DFT results

Q: What does r2SCAN give for InNpO4 [Cmmm]?
A: The theoretical band gap is 0.89 eV.

Task: estimate the r2SCAN+rVV10 result for NaCl-type SeSn.
Answer: bulk modulus 56 GPa
Experiment gives SeSn (GeS-type orthorhombic (Phase I), Pnma) a bulk modulus of 39.8 GPa (powder, 300 K, EOS fit to synchrotron XRD P-V data).

Q: What does HSE06 give for N2O6Sr [Pa-3]?
A: The formation energy is -1.09 eV/atom.
In experiments on it, the formation enthalpy is -233.8 kcal/mol (298 K).

Q: What does r2SCAN+D4 give for SeSi [R3m]?
A: The density is 4.19 g/cm³ and the states at Fermi level is 0.059 per eV per atom.

Q: What does PBEsol give for neutral antisite Cd on the Te sublattice (Cd_Te) in Cd3S2Te [P3m1] (24-atom host supercell) (remark: doubtful)?
A: The net spin moment of the cell is 0.121 μB and the largest spin moment on one atom is 0.009 μB.

Q: What does HSE06 give for F6NiSi [P-31c]?
A: The sizes of the largest moments within atomic spheres (Ni) is 1.79 μB.

Task: estimate the r2SCAN+rVV10 result for AuBiBr6Tl2 [P1].
Answer: energy above hull 57 meV/atom, cohesive energy 2.71 eV/atom, density 6.44 g/cm³ and formation energy with spin-orbit coupling -0.633 eV/atom

Q: What does r2SCAN+U+rVV10 give for CrF8In2Ti [P-1]?
A: The mean phonon frequency (In) is 69 cm-1, the mean phonon frequency (Cr) is 335 cm-1, the mean phonon frequency (Ti) is 310 cm-1 and the mean phonon frequency (F) is 279 cm-1.

Task: estimate the PBEsol result for C3Hf4S2V [P-3m1].
Answer: largest atomic moment 0.95 μB, magnetisation 0.00 T, size of the spin polarisation at Fermi level 0.00 % and lead of parallel spins over the best other order -22 meV per magnetic atom

Q: What does PBEsol give for Ba2Si [Pnma]?
A: The shear modulus is 13 GPa and the Young's modulus is 33 GPa.

Task: estimate the HSE06 result for La2NpO8Tl [P2/m].
Answer: theoretical least direct gap 2.88 eV, theoretical band gap with spin-orbit coupling 2.42 eV and theoretical least direct gap with spin-orbit coupling 2.60 eV

Q: What does r2SCAN+U+rVV10 give for Cl5CuMn [C2/c]?
A: The volume is 22.6 Å³/atom.